Simulation summary

We ran HSE06 hybrid DFT on a sheet of InSe and found that its calculated E_g (direct) is 2.486 eV.

In the lab, unstrained K (Im-3m) shows a resistivity of 7.39 μΩ cm (polycrystal, 298 K). When potassium (K) (space group Im3̄m) (-2% uniaxial strain along [110]) is calculated with DFT (PBEsol), the ρ(300 K) is 6.1 micro-ohm cm.

When Ni₃Nb₃Si₂B (space group P6̄2m) is calculated with r2SCAN meta-GGA, the cell volume per atom is 12.7 Å³/atom.

We ran r²SCAN, of the electrons alone on Li3Br3(ClO2)2 (space group C2) and found that its optical anisotropy Δn is 0.495 and its n is 1.740.

When Al₃CoLu₂ (space group P6₃/mmc) is calculated with r2SCAN meta-GGA, the maximum local magnetic moment is 1.11 μ_B, the saturation magnetic polarisation J_s is 0.00 T, the absolute DOS spin polarization at E_F is 0.0 % and the energy advantage of parallel spin alignment over the best alternative arrangement is -21 meV per magnetic atom.

When PbMgEu (space group Pnma) is calculated with r2SCAN meta-GGA, the cell volume per atom is 29.1 Å³/atom.

When Ni₂CuO₃ (space group P3₁21) is calculated with r2SCAN meta-GGA, the calculated band gap E_g is 0.72 eV.

We ran r²SCAN+rVV10 on LiF·2H₂O (space group I4̄2d) and found that its mass density is 1.51 g/cm3, its energy above the convex hull of competing phases is 40 meV atom⁻¹ and its E_coh is 3.75 eV per atom.

Experiment gives BN (hexagonal (layered), P63/mmc) a smallest direct gap of 6.42 eV (film, 300 K, photocurrent excitation spectroscopy). When wurtzite boron nitride (at 3 GPa) is calculated with PBE0, the calculated E_g (direct) is 10.74 eV.

When Zn₂CdSSe₂ (space group I4̄m2) is calculated with DFT (PBE), the ΔH_f is -0.69 eV per atom.

We ran r2SCAN meta-GGA on V2MoO6 (space group P42/mnm) and found that its cell volume per atom is 10.3 Å³/atom.

As measured, ICl3 (P-1) has a density of 3.2 g/cm³. We ran rev-vdW-DF2 on ICl3 (space group P-1) and found that its mass density is 3.22 g/cm3 and its energy above the convex hull of competing phases is -75 meV atom⁻¹.

In the lab, AgAlO2 (Pna21) shows a band gap of 2.95 eV (orthorhombic β). We ran HSE06 hybrid DFT on orthorhombic silver aluminate and found that its calculated band gap E_g is 2.40 eV.

When magnesium antimonide (Mg₃Sb₂) (space group P3̄m1) (-1% uniaxial strain along [11-20]) is calculated with PET-MAD-S 1.6+D3(BJ) (machine-learned potential), the min. optical phonon freq. at Γ (imag. as negative) is 79.98 cm⁻¹.

We ran DFT (PBE) on PbBa₃S (space group Pnma) and found that its cell volume per atom is 42.8 Å³/atom.

When InHg₂LiTe₄ (space group I4̄2m) is calculated with r²SCAN+rVV10, the mass density is 6.38 g/cm3, the energy above the convex hull of competing phases is 4 meV atom⁻¹ and the E_coh is 2.42 eV per atom.